First-principles data

| compound | space group | system | theory | remark | result | experiment |
|---|---|---|---|---|---|---|
| Tl(IO3)3 | R-3 | - | r2SCAN+rVV10 | - | net magnetic moment 0.00 μB per atom | - |
| tetragonal KNpO2(PO4) | P4/nmm, no. 129 | - | DFT (PBE) | - | formation energy -2.55 eV per atom | - |
| WS2 (dopant: Ta, doping density: 10^19/cm³, growth: 900 °C at anion share 0.6) | - | - | HSE06 defect energies in mass action | an upper limit | log10 of the compensating charge per cm³ 12 | - |
| AlBPSb | P3m1 | - | PBE0 | - | theoretical smallest direct gap 2.681 eV | - |
| Rb2AgRhCl6 | P-3m1 | - | r2SCAN+rVV10 | - | formation energy -1.46 eV per atom | - |
| tetragonal CeNCl | P4/nmm, no. 129 | - | the Bethe-Salpeter equation (on r2SCAN's bands) | - | binding energy of the lowest singlet exciton by the Bethe-Salpeter equation 0.451 eV; height of the first bright exciton above the lowest singlet 0.000 meV; total oscillator strength of the first bright exciton 0.63 per nm³; best-polarised oscillator strength of the first bright exciton 0.9 per nm³; height of the lowest singlet exciton above the lowest triplet 147.9 meV | - |
| rhombohedral intermetallic Ir3Be4 | R-3, no. 148 | - | DFT (r2SCAN) | - | density 13.83 g/cm³; energy above competing phases 26 meV/atom; cohesive energy 5.79 eV/atom; states at Fermi level 0.23 per eV per atom | - |
| orthorhombic CsBaSb (cesium barium antimonide) | Pnma, no. 62 | - | r2SCAN+rVV10 | - | density 4.59 g/cm³; energy above competing phases -42 meV/atom; cohesive energy 2.95 eV/atom | - |
| hcp Sn | - | - | DFT (r2SCAN) | - | volume 27.0 Å³ per atom | Sn (I41/amd): volume = 27.06 Å³/atom (298 K, diffraction) |
| triclinic Cs4Fe3O6(O2)3 | P-1, no. 2 | - | r2SCAN+U | the magnetic order is undecided | largest atomic moment 3.95 μB; magnetisation 0.12 T; size of the spin polarisation at Fermi level 12 %; lead of parallel spins over the best other order -25 meV per magnetic atom | - |
| Na2PtH4 | I4/mmm | -1% biaxial strain in the (001) plane | PET-OMAD-S (machine-learned potential) | - | energy relative to the unstrained cell 0.472 meV/atom; mean in-plane stress, positive in tension -0.599 GPa | - |
| monoclinic Tl2Te3 (thallium telluride) | Cc, no. 9 | - | r2SCAN, of the electrons alone, at long wavelengths | - | birefringence 1.289; refractive index 4.277 | - |